{"formula": "orthorhombic Zr4TaAl", "sg": "Amm2", "xc": "r²SCAN+rVV10", "volume [Å³/atom]": 20.7}
{"formula": "zinc-blende MnTe", "xc": "r²SCAN+rVV10", "distance to the next valence band of its spin [eV]": 0.00}
{"formula": "orthorhombic Ag2ZnGeS2Se2", "sg": "Fmm2", "xc": "PBEsol", "lowest optical phonon at the zone centre (negative if imaginary) [cm⁻¹]": 36.81}
{"formula": "tetragonal SrAuSi3", "sg": "I4mm", "xc": "B3LYP", "formation energy [eV/atom]": -0.22}
{"formula": "orthorhombic Sr2CuRhO5", "sg": "Cmc21", "xc": "r²SCAN+U", "field gradient Vzz (Cu) [×10²¹ V/m²]": 7.62, "field gradient's asymmetry (Cu)": 0.89, "quadrupole coupling size (Cu) [MHz]": 40.5, "highest NQR line (Cu) [MHz]": 22.8, "field gradient Vzz (Rh) [×10²¹ V/m²]": 10.1, "field gradient's asymmetry (Rh)": 0.88}
{"formula": "tetragonal EuNbO4", "xc": "r2SCAN", "magnetisation [T]": 0.91}
{"formula": "tetragonal Y3Ru2Sn", "sg": "P4/mmm", "xc": "r2SCAN", "electrons per atom (filled shells, Y 4d)": 2.1, "band centre from the Fermi level (filled shells, Y 4d) [eV]": -2.01, "electrons per atom (filled shells, Ru 4d)": 7.5, "band centre from the Fermi level (filled shells, Ru 4d) [eV]": -1.66, "electrons per atom (filled shells, Sn 5s)": 1.4, "band centre from the Fermi level (filled shells, Sn 5s) [eV]": -7.75}
{"formula": "Tl2CrO4", "sg": "Pnma", "xc": "r2SCAN", "bulk modulus [GPa]": 26}
{"formula": "(011)-oriented monoclinic Li2Mo2O7 surface", "sg": "C2/c", "xc": "r²SCAN+U+rVV10", "surface ionization energy [eV]": 8.37}
{"formula": "orthorhombic Sc2Mn3Ge", "sg": "Ama2", "xc": "r2SCAN", "states at the Fermi level [per eV per atom]": 0.64}
{"formula": "hexagonal PrPdP", "sg": "P63/mmc", "xc": "HSE06", "undoped conductivity over relaxation time (300 K) [×10¹⁸ per Ω m s]": 140, "undoped conductivity over relaxation time (600 K) [×10¹⁸ per Ω m s]": 140, "undoped conductivity over relaxation time (900 K) [×10¹⁸ per Ω m s]": 140}
{"formula": "orthorhombic Cs2KSnSb2", "sg": "Ibam", "xc": "HSE06", "calculated band gap [eV]": 0.00}
{"formula": "monoclinic Li3Y(BO3)2", "sg": "P21/c", "xc": "HSE06", "electronic permittivity": 2.71, "refractive index": 1.64, "birefringence": 0.064, "reflectance below the gap": 0.059, "electronic polarisability [Å³ per formula unit]": 10.6}
{"formula": "tetragonal Rb2UTe4", "sg": "I4/mmm", "xc": "r²SCAN+rVV10", "mean Bader basin volume (Rb) [Å³]": 32.1, "mean Bader basin volume (U) [Å³]": 20.8, "mean Bader basin volume (Te) [Å³]": 53.6}
{"formula": "CaAl2Si2-type BaCd2As2", "sg": "P-3m1", "case": "Mn on the Cd site", "xc": "r²SCAN+rVV10 with HSE06 band edges", "unpaired electrons (charge 0)": 5}
{"formula": "NdZnAsO", "sg": "P4/nmm", "xc": "HSE06", "undoped conductivity over relaxation time (a, 900 K) [×10¹⁸ per Ω m s]": 0.00076, "undoped conductivity over relaxation time (c, 900 K) [×10¹⁸ per Ω m s]": 0.00010}
{"formula": "triclinic In2AsSb", "sg": "P1", "case": "Ga on the In site (site 2 of 4), 1 in 16", "xc": "HSE06", "calculated widest gap near the Fermi level [eV]": 0.212, "calculated gap between filled and empty levels [eV]": 0.212, "expt.": "InAs0.50Sb0.50 (alloy, zinc blende, F-43m): band gap = 0.11 eV (film, 5 K, magneto-infrared transmission)"}
{"formula": "monoclinic C12H17N3O2S", "sg": "Pc", "xc": "r²SCAN+rVV10", "electrons per atom (filled shells, N 2p)": 3.5, "band centre from the valence band top (filled shells, N 2p) [eV]": -5.47, "electrons per atom (filled shells, S 3p)": 4.4, "band centre from the valence band top (filled shells, S 3p) [eV]": -1.24}
{"formula": "rhombohedral B2PSb", "sg": "R3m", "case": "+3% biaxial strain in the (11-20) plane", "xc": "PET-OMat-S (machine-learned potential)", "energy relative to the unstrained cell [meV/atom]": 23.73, "mean in-plane stress, positive in tension [GPa]": 8.055}
{"formula": "orthorhombic HoPdGe", "sg": "Pmmn", "xc": "r2SCAN", "mean Bader basin volume (Ho) [Å³]": 15.9, "mean Bader basin volume (Pd) [Å³]": 21.4, "mean Bader basin volume (Ge) [Å³]": 19.9}
{"formula": "monoclinic Rb3AsBr6", "sg": "P21/c", "xc": "r²SCAN+rVV10", "electron density of states mass [m_e]": 2.3, "effective density of conduction states at 300 K [per cm³]": 9e+19, "distance to the next conduction band [eV]": 0.00, "hole mass [m_e]": 4.1, "hole density of states mass [m_e]": 4.7, "effective density of valence states at 300 K [per cm³]": 2.6e+20}
{"formula": "TiN(100) on top of K2PdCl6(100)", "xc": "r²SCAN+rVV10 with HSE06 band edges", "remark": "this method failed a lab check: a barrier's change between two metals on one substrate", "electron barrier [eV]": 0.426, "hole barrier [eV]": 1.71}
{"formula": "rhombohedral Li3TaS3Te", "sg": "R3m", "xc": "PBEsol", "elastic Debye temperature [K]": 150.6}
{"formula": "rhombohedral In5Al2As4Bi3", "sg": "R3m", "xc": "SevenNet-l3i5 (machine-learned potential)", "shear modulus (Hill average) [GPa]": 13.78, "Young's modulus (Hill average) [GPa]": 37.20, "elastic constant C11 [GPa]": 57.33, "elastic constant C12 [GPa]": 30.72, "elastic constant C13 [GPa]": 30.92, "elastic constant C33 [GPa]": 74.15}
{"formula": "Al2Mo3O12", "sg": "Pbcn", "xc": "r2SCAN", "strongest Raman line [cm-1]": 1023, "strongest Raman line percent of area": 41, "strongest Raman line efficiency [×10⁻⁹ per cm per sr]": 260, "total Raman efficiency [×10⁻⁹ per cm per sr]": 630, "mean electronic permittivity": 3.04}
{"formula": "trigonal Ca2Y", "sg": "P-3m1", "xc": "r2SCAN", "remark": "the magnetic order is undecided", "net magnetic moment [μB/atom]": 0.00}
{"formula": "monoclinic Zr2AgGa3", "sg": "Cm", "xc": "r2SCAN", "mean Bader basin volume (Zr) [Å³]": 16.0, "mean Bader basin volume (Ag) [Å³]": 20.2, "mean Bader basin volume (Ga) [Å³]": 18.4}
{"formula": "monoclinic C9H16BF4FeN5O3", "sg": "Cc", "xc": "r²SCAN+rVV10", "mean Bader basin volume (F) [Å³]": 15.8}
{"formula": "monoclinic Lu2Mo3O12", "sg": "C2/c", "xc": "r²SCAN + SOC", "r2SCAN gap with the coupling [eV]": 3.49}
{"formula": "monoclinic La7Pt4Au", "sg": "Cm", "xc": "r2SCAN", "electrons per atom (filled shells, Au 5d)": 9.5, "band centre from the Fermi level (filled shells, Au 5d) [eV]": -5.33}
{"formula": "orthorhombic Sr2NiPdGa4", "sg": "Amm2", "xc": "r2SCAN", "remark": "metallic, and in good metals electrons carry most of the heat", "bulk over shear modulus": 1.99, "longitudinal sound speed [km/s]": 4.07, "transverse sound speed [km/s]": 2.23, "mean sound speed [km/s]": 2.49, "Debye temperature [K]": 269, "minimum lattice thermal conductivity [W/(m K)]": 0.62}
{"formula": "Si0.56B0.32Mg0.12O1.72 glass", "xc": "r²SCAN+rVV10", "remark": "a learned potential made the glass", "density [g/cm³]": 2.282, "Young's modulus [GPa]": 52.208, "mean coordination of the cations": 3.764, "mean bond length [Å]": 1.613, "formation energy [eV/atom]": -2.808}